{"formula": "Ag₂SnGeBr₆", "sg": "R3", "case": "-4.5% uniaxial strain along [0001], other dimensions held", "xc": "HSE06", "remark": "without LO-TO splitting", "highest Γ-point phonon frequency [cm^-1]": 203}
{"formula": "Cd3Zn2Se2Te3", "sg": "R3m", "xc": "HSE06", "remark": "without LO-TO splitting", "highest Γ-point phonon frequency [cm^-1]": 217}
{"formula": "C₁₈H₁₀Br₂N₂O₄", "sg": "P2₁/c", "case": "at 1 GPa", "xc": "PET-MAD-S 1.6+D3(BJ) (machine-learned potential)", "remark": "doubtful: the cell's symmetry or starting geometry may have kept it from a lower structure; without LO-TO splitting", "highest Γ-point phonon frequency [cm^-1]": 3212}
{"formula": "GeSi2", "sg": "Imma", "case": "+1% uniaxial strain along [010]", "xc": "r2SCAN", "remark": "without LO-TO splitting", "highest Γ-point phonon frequency [cm^-1]": 500}
{"formula": "InHgBi₂P₂", "sg": "Pm", "xc": "HSE06", "remark": "without LO-TO splitting", "highest Γ-point phonon frequency [cm^-1]": 237}
{"formula": "Hf₃S₃SeTe₂", "sg": "P31m", "xc": "HSE06+D3(BJ)", "remark": "without LO-TO splitting", "highest Γ-point phonon frequency [cm^-1]": 302}
{"formula": "AuPbAs", "sg": "R3m", "xc": "PBEsol", "remark": "without LO-TO splitting", "highest Γ-point phonon frequency [cm^-1]": 257}
{"formula": "FePO4", "sg": "Pbca", "xc": "r²SCAN+U", "remark": "without LO-TO splitting", "highest Γ-point phonon frequency [cm^-1]": 1174}
{"formula": "CaSn₄Te₅", "sg": "I4/mmm", "xc": "r²SCAN+rVV10", "remark": "has imaginary modes; without LO-TO splitting", "highest Γ-point phonon frequency [cm^-1]": 170}
{"formula": "CoCu₃Ti₃Al", "sg": "C222", "xc": "EAM (force field)", "remark": "without LO-TO splitting", "highest Γ-point phonon frequency [cm^-1]": 342}
{"formula": "Na₃CaYSe₄", "sg": "P-43m", "xc": "PET-OMat-S (machine-learned potential)", "remark": "without LO-TO splitting", "highest Γ-point phonon frequency [cm^-1]": 254}
{"formula": "KCa(CO3)F", "sg": "P-6m2", "xc": "r2SCAN", "remark": "without LO-TO splitting", "highest Γ-point phonon frequency [cm^-1]": 1474}
{"formula": "cesium bisulfide (CsHS)", "sg": "P2₁/m", "case": "+1% biaxial strain in the (010) plane, other dimensions held", "xc": "PBEsol", "remark": "without LO-TO splitting", "highest Γ-point phonon frequency [cm^-1]": 2570}
{"formula": "cubic perovskite potassium calcium trichloride", "xc": "r²SCAN+rVV10", "remark": "has imaginary modes; without LO-TO splitting", "highest Γ-point phonon frequency [cm^-1]": 304}
{"formula": "CrCdInF₆", "sg": "P312", "xc": "PBEsol", "remark": "without LO-TO splitting", "highest Γ-point phonon frequency [cm^-1]": 486}
{"formula": "Mn₅Pb", "sg": "Cmmm", "xc": "PET-OMat-S (machine-learned potential)", "remark": "without LO-TO splitting", "highest Γ-point phonon frequency [cm^-1]": 252}
{"formula": "La₃ScS₆", "sg": "P3m1", "xc": "PBEsol", "remark": "without LO-TO splitting", "highest Γ-point phonon frequency [cm^-1]": 342}
{"formula": "Ge₃SiS₈", "sg": "C2", "xc": "r²SCAN+rVV10", "remark": "without LO-TO splitting", "highest Γ-point phonon frequency [cm^-1]": 561}
{"formula": "MgGeP2", "sg": "P-4m2", "case": "-1.5% uniaxial strain along [100]", "xc": "PBEsol", "remark": "without LO-TO splitting", "highest Γ-point phonon frequency [cm^-1]": 390}
{"formula": "copper monoxide (CuO)", "sg": "P4₂/mmc", "case": "+1.5% biaxial strain in the (100) plane", "xc": "HSE06", "remark": "without LO-TO splitting", "highest Γ-point phonon frequency [cm^-1]": 502, "lab value": "unstrained CuO (monoclinic tenorite, C2/c): highest zone-centre phonon 633.5 cm⁻¹ (powder, in situ Raman)"}
{"formula": "Ge₆SiC", "sg": "P3m1", "case": "+0.75% biaxial strain in the (0001) plane", "xc": "r2SCAN", "remark": "without LO-TO splitting", "highest Γ-point phonon frequency [cm^-1]": 644}
{"formula": "NiRuF₆", "sg": "R-3", "xc": "r²SCAN+U", "remark": "without LO-TO splitting", "highest Γ-point phonon frequency [cm^-1]": 626}
{"formula": "Mg₂HfZr₃In₆", "sg": "I4mm", "case": "at 3 GPa", "xc": "r2SCAN", "remark": "without LO-TO splitting", "highest Γ-point phonon frequency [cm^-1]": 245}
{"formula": "chalcopyrite silver gallium disulfide", "sg": "I-42d", "case": "-1.2% uniaxial strain along [110]", "xc": "HSE06", "remark": "without LO-TO splitting", "highest Γ-point phonon frequency [cm^-1]": 363, "lab value": "unstrained AgGaS2 (I-42d): highest zone-centre phonon 368 cm⁻¹ (a transverse E mode)"}